DFT results

PBEsol gives W2GeSi (P-6m2) a calculated band gap of 0.00 eV.
r2SCAN+rVV10 gives LaCoSiH (P4/nmm) a volumetric mass density of 6.02 g/cm³, a signed distance to the hull of all other phases (positive above) of -12 meV/atom, an E_coh of 4.80 eV/atom and a density of states at the Fermi level of 0.47 per eV per atom.
PBEsol predicts that BaAc2BeO5 (I4/mcm) has an E_form of -3.08 eV/atom.
Boltzmann equation in PET-MAD, on a structure that the potential relaxed and DFT didn't predicts that RbLiTe (P4/nmm) (temperature: 300) has a directionally averaged lattice contribution to the thermal conductivity at room temperature (MLFF + BTE) of 2.19 W m-1 K-1, a κph at room temperature along the most thermally conductive direction, from the BTE using a machine learning potential (MLP) of 2.64 W m-1 K-1, a MLIP-BTE phonon thermal conductivity at room temperature, minimised over all directions of 1.28 W m-1 K-1, a lattice thermal conductivity anisotropy ratio κ_max/κ_min at room temperature (BTE, machine-learned potential) of 2.07, a directionally averaged lattice thermal conductivity κL of the isotopically pure crystal at room temperature from the phonon BTE with an ML potential of 2.23 W m-1 K-1 and a mean relative phonon linewidth at room temperature (BTE, machine-learning potential) of 3.2 %.
r2SCAN+rVV10 gives Ba2AsF (Fdd2) a volumetric mass density of 4.81 g/cm³ and an E_coh of 4.38 eV/atom.
r2SCAN+rVV10 gives KLiTaNbO6 (R3) (remark: doubtful: it includes the strain energy of another functional's geometry) an E_form of -2.88 eV/atom.
Experiment gives unstrained ZnSe (zinc blende, F-43m) a highest zone-centre phonon of 205 cm⁻¹ (powder, 300 K, Raman scattering). PBEsol predicts that ZnSe (-1% (111) biaxial strain) (remark: without LO-TO splitting) has a top zone-centre optical mode of 217 cm-1.
r2SCAN+rVV10 predicts that (NO2)AgF4 (P-1) has a volumetric mass density of 3.82 g/cm³, a signed distance to the hull of all other phases (positive above) of -26 meV/atom and an E_coh of 3.03 eV/atom.
r2SCAN gives K2IrClF5 (Cmcm) a volumetric mass density of 4.03 g/cm³, a signed distance to the hull of all other phases (positive above) of 20 meV/atom and an E_coh of 3.85 eV/atom.
r2SCAN+U gives CdNiCo3O8 (R-3m) a calculated band gap of 0.49 eV.
HSE06 with spin-orbit coupling gives Pb2AlTaO6 (Fm-3m) a calculated band gap of 3.37 eV.
r2SCAN predicts that LiBH4 (F-43m) has a mean atomic volume of 7.8 Å^3/atom.
rev-vdW-DF2 predicts that WMoS4 (P-6m2) (under uniaxial strain of +2% in the [11-20] direction) has a mean atomic volume of 18.1 Å^3/atom.
r2SCAN+rVV10 gives La2PI (R-3m) a mean atomic volume of 31.0 Å^3/atom.
In the lab, SrH2 (orthorhombic, Pnma) shows a formation enthalpy of -42.2 kcal/mol. r2SCAN+rVV10 gives SrH2 (Fm-3m) an E_form of -0.65 eV/atom.
Experimentally, Bi2Se3 (tetradymite-type layered, R-3m) has an optical gap of 0.63 eV (few layers, film, 3 layers, optical absorption). HSE06@PBE predicts that a 2D form of rhombohedral Bi2Se3 (R-3m) (3-layer slab) has a calculated lowest direct band-gap energy E_dir of 0.713 eV.